Computed values

## MgPd2Au8 [Immm]
r2SCAN meta-GGA results
g(E$_{F}$): 0.33 per eV per atom

## tetragonal AlCuPd$_{6}$ [P4/mmm]
r2SCAN meta-GGA results
occupation n_4d per Pd atom: 9.3
barycentre of the filled part of the Pd 4d band referenced to the Fermi energy: -2.78 eV
occupation n_3d per Cu atom: 9.7
barycentre of the filled part of the Cu 3d band referenced to the Fermi energy: -2.22 eV
occupation n_3p per Al atom: 2.0
barycentre of the filled part of the Al 3p band referenced to the Fermi energy: -3.90 eV

## CdZnSe2 [R3m], Cd on Zn's site, in the growth that favours it most
r²SCAN+rVV10 with HSE06 band edges results
energy of defect formation with the Fermi level at the gap centre: -0.10 eV

## trigonal ZnCdSr$_{2}$O$_{2}$Te$_{2}$ [P3m1]
HSE06 hybrid DFT results
density: 5.359 g/cc
mean nearest-neighbour (NN) spacing: 2.314 angstrom
lattice parameter along the a axis: 4.228 angstrom
lattice parameter c: 12.82 angstrom
mean distance between the tellurium site and the 3 closest atoms: 2.730 angstrom

## orthorhombic CuSrBaO$_{2}$F$_{2}$ [Cmcm]
r²SCAN-L results
remark: doubtful: it includes the strain energy of another functional's geometry
enthalpy of formation: -2.8 eV/atom

## triclinic V$_{2}$OF$_{5}$ [P1]
r²SCAN+U results
convex hull distance ΔE$_{hull}$: 0.0 meV/atom
density: 3.52 g/cc

## trigonal AuAgLa$_{2}$Ge$_{2}$ [P3m1]
r2SCAN meta-GGA results
La-5d N(E$_{F}$) per eV per La atom: 0.23
La-4f N(E$_{F}$) per eV per La atom: 0.015
Ag-4d N(E$_{F}$) per eV per Ag atom: 0.015
Au-5d N(E$_{F}$) per eV per Au atom: 0.013
Ge-4s N(E$_{F}$) per eV per Ge atom: 0.002
Ge-4p N(E$_{F}$) per eV per Ge atom: 0.043

## InGaO2 [R-3m]
HSE06 hybrid DFT results
theoretical bandgap: 0.0 eV

## Cs2NaFeCl6 [I4/mmm], S substituting for Cl, 1 in 18
DFT (PBEsol) results
substitutional energy: 2.0 eV

## trigonal Zr$_{3}$IBr$_{7}$ [P3m1]
r²SCAN+rVV10 results
Pugh ratio (K/G): 1.71
speed of longitudinal sound waves: 2.73 km/s
transverse speed of sound: 1.56 km/s
Debye sound velocity v$_{D}$: 1.74 km/s
characteristic Debye temperature Θ: 166 K
minimal lattice thermal conductivity (k$_{min}$): 0.34 W/(m K)

## amorphous Hf58La23Si14Al5 oxide
r²SCAN+rVV10 results
remark: a learned potential made the glass
electronic dielectric constant: 3.93
static dielectric constant: 18.5

## orthorhombic AlAg$_{2}$Ca$_{2}$ [Immm]
r2SCAN meta-GGA results
ρλ product along the least favorable axis: 35.9 ×10⁻¹⁶ Ω m²

## cubic AlZnCoRh [F$\bar{4}$3m]
DFT-LDA results
theoretical bandgap: 0.0 eV

## hexagonal CuCaSb [P6$_{3}$/mmc]
PET-MAD-S 1.6 (machine-learned potential) results
cell volume per atom: 23 A^3/atom
observed: volume = 23.29 Å³/atom (diffraction)

## orthorhombic Al$_{4}$Co$_{4}$TiTa [Cmmm]
HSE06 hybrid DFT results
theoretical bandgap: 0.0 eV

## monoclinic RhCu$_{2}$SeS$_{2}$ [C2/m]
HSE06 hybrid DFT results
theoretical bandgap: 0.0 eV